compound, space group, case, theory, remark, volume [Å³/atom], experimental value
Sc2RuCo, Fm-3m, -, WC, -, 15, -
trigonal RbYPuBr6, "P-31c, #163", -, r2SCAN+U, -, 41, -
ScInN2, Pmn21, -, PET-MAD-S 1.6 (machine-learned potential), -, 15, -
Sr2MgAg, R3m, -, r2SCAN+SOC, -, 39, -
stoiberite (Cu5V2O10), -, -, r2SCAN+U, -, 12, volume 11.50 Å³/atom (diffraction)
Pt3Cd, Pm-3m, +1.6% biaxial strain in the (001) plane, PET-MAD-S 1.6 (machine-learned potential), -, 16, -
monoclinic Ag8Zn2Ga, "C2/m, #12", -, r²SCAN, -, 17, -
orthorhombic Ba8InAl2, "Immm, #71", -, r²SCAN, -, 43, -
monoclinic Mg3ZnO4, "C2/m, #12", -, LDA, -, 9, -
monoclinic Cs3KLi2P2, "Pm, #6", -, PET-OMAD-S (machine-learned potential), doubtful: it relaxed to a cell whose proportions differ from the given one's by over 8%, 32, -
cubic FeZrF6, "Fm-3m, #225", -, r²SCAN, -, 17, -
monoclinic CoFe2Cu2, "P2/m, #10", -, PET-OMat-S (machine-learned potential), -, 12, -
rhombohedral BiFeO3, "R3c, #161", +2% biaxial strain parallel to (10-10), r²SCAN, -, 13, "unstrained BiFeO3 (R3c): volume 12.47 Å³/atom (295 K, diffraction)"
hexagonal Sc3Ir3SiP2, "P-62m, #189", -, r²SCAN, -, 15, -
orthorhombic K4HCl3, "Cmmm, #65", -, r2SCAN+rVV10, -, 29, -
tetragonal K2HgSiTe4, "I-42m, #121", -, r2SCAN+rVV10, -, 33, -
orthorhombic CoCuAl2, "Cmme, #67", -, GGA-PBEsol, -, 12, -
CdAs2, I4122, -, GGA-PBEsol, -, 25, -
orthorhombic AlAm3O6, "Cmc2_1, #36", -, r²SCAN, -, 14, -
monoclinic Ba2Pt6SnSb, "C2/m, #12", -, r²SCAN, -, 24, -
HfTaNbC2, Imm2, +2% biaxial strain in the (001) plane, HSE, -, 14, -
monoclinic ZrTiV2Mo4N8, "C2/m, #12", -, r²SCAN, -, 10, -
B3 BeSe, -, -, r²SCAN, -, 17, -
Li3Ti3Ir3SnSi2, Imm2, -, GGA-PBEsol, -, 14, -
tetragonal Ti3TcZn2, "P4/mmm, #123", -, r²SCAN, -, 15, -
rhombohedral SrPdSn2, "R-3m, #166", -, r²SCAN, -, 27, -
triclinic PdSe2Br2Cl4, "P-1, #2", P = 2 GPa, PET-OMAD-S+D3(BJ) (machine-learned potential), -, 23, -
monoclinic Ag4GeTe4, "P2_1/c, #14", -, r²SCAN, -, 30, -
hexagonal Hf3Ni4Si2, "P-62m, #189", -, r²SCAN, -, 14, -
monoclinic Ru3Ga, "C2/m, #12", -, r²SCAN, -, 14, -
monoclinic AgCd2AlSe4, "Cm, #8", uniaxial strain ε = +3% along [100], HSE, -, 27, -
orthorhombic Ta3C, "Pmmn, #59", -, r²SCAN, -, 15, -